Calculated properties

formula	space group	system	experimental value	theory	result
Ba4F4BrClI2	I4mm, no. 107	-	-	DFT (PBEsol)	mean electronic dielectric constant ε∞ 3.474; n_avg (long-wavelength limit, mean over directions) 1.864; refractive index difference ne − no -0.043
RbBr3	Pnma	-	-	r²SCAN+rVV10	mean atomic volume 34 Å^3/atom
Hg2MoO4·H2O	Pbcn, no. 60	-	-	DFT (r2SCAN)	density 6.00 g cm⁻³; E_hull (compound itself excluded from the hull) 34 meV per atom; energy of cohesion 3.79 eV per atom
marcasite-type FeSe2	-	-	thermal conductivity 7.96 W/(m K) (polycrystal, 99.7% dense, 300 K, less the electrons' part, laser flash)	PET-OMat-S+D3(BJ) (machine-learned potential)	κl,avg (300 K) 33.18 W/m·K; Tr(κL)/3 at 300 K with zero isotopic mass variance 39.93 W/m·K
ordered In0.25Al0.75As	P-4m2, no. 115	using the GaAl3As4 cell parameters	-	GFN1-xTB (tight binding)	wavenumber of the lowest-lying optical phonon at the Brillouin zone centre (negative if imaginary) -42.00 cm-1
B2 TiRu	-	-	a = 3.06 Å (CsCl type)	DFT (PBE)	unit-cell edge length a 3.081 angstrom; density 8.457 g cm⁻³; mean nearest-neighbour distance 2.668 angstrom; shortest Ru–neighbor distance in the first coordination shell 2.668 angstrom; largest Ru–ligand distance in the first coordination shell 2.668 angstrom
rhombohedral KNbO3	R3m, no. 160	ε = +1% along [0001], all other strain components zero	-	DFT (PBEsol)	strain energy per atom 0.757 meV per atom; applied uniaxial stress (σ > 0 for tension) 2.278 GPa
Ba2ZnTeO6	Fm-3m, no. 225	-	-	a learned potential, harmonic, on a structure that the potential relaxed and DFT didn't	wavenumber of the lowest-lying q = 0 optical phonon computed with an ML potential (negative for an unstable mode) 130 cm-1; MLIP highest zone-center phonon frequency without the non-analytical correction 746 cm-1; phonon ω_min over cell-doubling q (ML potential, < 0 if imaginary) 85 cm-1; wavenumber of the largest imaginary mode from a machine-learned force field (written as negative, 0 if absent) 0 cm-1; phonon ω_max (MLIP) 752 cm-1; average vibrational frequency calculated with a machine-learned force field 313 cm-1